Q: What does r2SCAN give for Hf4Nb2C3P3 (C2/c)?
A: The ρλ figure of merit along the worst transport axis is 47.5 ×10⁻¹⁶ Ω m².

Q: What does TM give for a neutral palladium-site vacancy (site 1 of 5) in tetragonal BiSn$_3$Pd$_{12}$ (P4/mmm, No. 123) (32 atoms per supercell, pure elements as reference) (remark: doubtful: it includes the strain energy of another functional's geometry)?
A: The defect formation enthalpy ΔH$_f$ is 1.82 eV.

Task: estimate the PBEsol result for a (110) film of ZnAl3 (about 8 Å thick ({100} on the underlying cubic axes), with Ga for the outermost Al).
Answer: work function Φ 4.51 eV

Q: What does HSE06 give for an oxygen antisite on the fluorine site in L-antimony(III) oxyfluoride?
A: The charge-state transition level (+/-) referenced to the VBM is 1.00 eV and the charge-state transition level (+/-) under the CBM is 3.18 eV.

Q: What does r2SCAN give for monoclinic Ga$_4$Pd$_2$Y$_3$ (C2/m, No. 12)?
A: The plasma frequency is 3.60 eV, the root mean square (RMS) electron velocity on the Fermi surface is 4.54 ×10⁵ m/s, the interconnect figure of merit ρλ is 18.5 ×10⁻¹⁶ Ω m², the minimum plasma energy ħω_p is 2.77 eV, the maximum plasma frequency is 4.53 eV and the resistivity × MFP along the best axis is 12.5 ×10⁻¹⁶ Ω m².

Task: estimate the r2SCAN result for monoclinic YS$_2$ (yttrium disulfide) (C2/m, No. 12) (temperature: 300 K).
Answer: cubic-to-harmonic force ratio in percent at classical thermal displacements 18, four-phonon share of heat-carrying phonon scattering in per cent 4 and percent of lattice heat conduction due to interband phonon tunneling 2

Task: estimate the r2SCAN result for a (21$\bar{3}$1)-oriented surface of rhombohedral Al$_7$S$_{10}$ (R32, No. 155) (outermost layer AlS$_2$, subsurface S and, on the other side, outermost layer S, subsurface AlS).
Answer: average surface formation energy 0.52 J m⁻² and mean tensile surface stress averaged over in-plane directions 0.1 N/m

Q: What does r²SCAN+rVV10 give for monoclinic ordered Ta$_{0.5}$Nb$_{0.5}$S$_2$ (Pm, No. 6)?
A: The maximum local magnetic moment is 0.47 μB, the volume magnetization μ$_{0M}$ is 0.00 T and the energy gain of the FM state over the most stable alternative spin configuration is -34 meV per magnetic atom.

Task: estimate the PBEsol result for tetragonal AgTaHf (P4/nmm, No. 129).
Answer: density of states within about 0.2 eV of the Fermi energy 0.834 states/eV per atom, G$_{Hill}$ 62.33 GPa, modulus of elasticity (Hill average) 164.4 GPa, stiffness matrix element C11 206.9 GPa, stiffness matrix element C12 121.3 GPa and stiffness matrix element C13 126.1 GPa

Q: What does HSE06 give for Cl on O's site in amorphous Ta2O5 (mean over sites) (remark: this method missed its lab check; a learned potential made the glass)?
A: The unrelaxed charge transition level from E$_{VBM}$, 0 → +1 in the 0 geometry is 3.47 eV and the vertical CTL (0 → +1) depth from the CBM is 1.38 eV.

Q: What does r²SCAN+rVV10 give for monoclinic VY$_2$Te$_5$ (C2/m, No. 12) (remark: the magnetic order is undecided)?
A: The maximum local magnetic moment is 1.84 μB, the volume magnetization μ$_{0M}$ is 0.00 T, the abs(P(E$_F$)) is 0.00 % and the energy gain of the FM state over the most stable alternative spin configuration is -2 meV per magnetic atom.

Q: What does r²SCAN+rVV10 give for Na2TlBiSe4 (P2/m)?
A: The E$_{hull}$ is 19 meV atom⁻¹, the atomization energy per atom is 3.00 eV per atom, the ρ$_{calc}$ is 6.27 g/cm³ and the formation energy with SOC is -0.707 eV per atom.

Task: estimate the DD-RSH-CAM result for aluminum-site silicon in monoclinic ordered In$_{0.125}$Al$_{0.875}$N (Cm, No. 8) (Wyckoff position 4b at (0.25, 0.25, 0.5)).
Answer: charge-state transition level (+/0) referenced to the VBM 5.23 eV and donor ionization energy (+/0) 0.06 eV

Q: What does HSE06+SOC give for pyrite-type palladium pernitride?
A: The intrinsic carrier conc. (T = 300 K) is 3e+18 per cm³, the intrinsic carrier conc. (T = 600 K) is 4.2e+19 per cm³ and the intrinsic carrier conc. (T = 900 K) is 1.5e+20 per cm³.

Q: What does r²SCAN+rVV10 give for the (170) surface of SrIrIn2 (Cmcm)?
A: The specific surface energy is 1.03 J m⁻².

Task: estimate the r2SCAN result for tetragonal MnRu$_2$Si (P4/mmm, No. 123).
Answer: imaginary dielectric function ε$_2$ (interband only) at 3 eV 20 and imaginary dielectric function ε$_2$ (interband only) at 5 eV 11

Q: What does r2SCAN give for cubic Au$_3$Li$_4$F$_{12}$ (Im$\bar{3}$, No. 204)?
A: The volume magnetization μ$_{0M}$ is 0.051 T and the Fermi-level spin polarization is 100 %.

Task: estimate the r2SCAN result for tetragonal Rh$_5$HfAs (P4/mmm, No. 123).
Answer: Hf-5d N(E$_F$) per eV per Hf atom 0.24, Rh-4d N(E$_F$) per eV per Rh atom 0.69, As-4s N(E$_F$) per eV per As atom 0.066 and As-4p N(E$_F$) per eV per As atom 0.16

Q: What does r2SCAN give for Mg2CdZn2S5 (I-4m2)?
A: The vibrational free energy at 50 K is 40 meV atom⁻¹, the vibrational free energy at 100 K is 37 meV atom⁻¹, the vibrational free energy at 200 K is 21 meV atom⁻¹, the vibrational free energy at 600 K is -126 meV atom⁻¹ and the vibrational free energy at 1000 K is -344 meV atom⁻¹.

Q: What does r²SCAN+rVV10 give for Si(110) [Fd$\bar{3}$m] with a MgGeN$_2$(010) [Pna2$_1$] overlayer?
A: The work of interfacial separation is 2.74 J m⁻², the shortest interfacial contact distance is 1.76 Å and the interface dipole is -1.19 eV.

Task: estimate the r2SCAN result for CeMgS3 (P21/m).
Answer: average Ce Bader charge 1.97 e, average Mg Bader charge 1.70 e and average S Bader charge -1.22 e

Q: What does r2SCAN give for cubic MnFe$_2$Ge (F$\bar{4}$3m, No. 216)?
A: The fractional change in magnetic moment per fractional change in volume is 0.71 and the hydrostatic bulk modulus is 138 GPa.

Q: What does r²SCAN+U give for ZnCoFe4O8 (F-43m)?
A: The total magnetic moment per atom is 1.21 μB/atom.
Experimentally, Co0.5Zn0.5Fe2O4 (alloy, Fd-3m) has a saturation moment per atom of 0.8286 μB (nanostructure, 4 K, VSM to 10 T).

Task: estimate the r2SCAN result for tetragonal Zn$_2$GeAs$_5$ (I$\bar{4}$2m, No. 121).
Answer: total magnetic moment per atom 0.00 μB/atom